Simulation summary

ZnCN₂ (zinc cyanamide) (R3̄m)
functional: mBEEF
cell volume per atom: 10.9 A^3/atom
measured: ZnCN2 (I-42d): volume = 13.16 Å³/atom (293 K, diffraction)

HfZrPd₂Sn₂ (Pm)
functional: r²SCAN
cell volume per atom: 21.2 A^3/atom

NiSi₂P₃ (Cm), Imm2 ordering
functional: AM05
cell volume per atom: 17.1 A^3/atom

Ge₂Si₁₁C (Imm2)
functional: PBEsol
cell volume per atom: 18.7 A^3/atom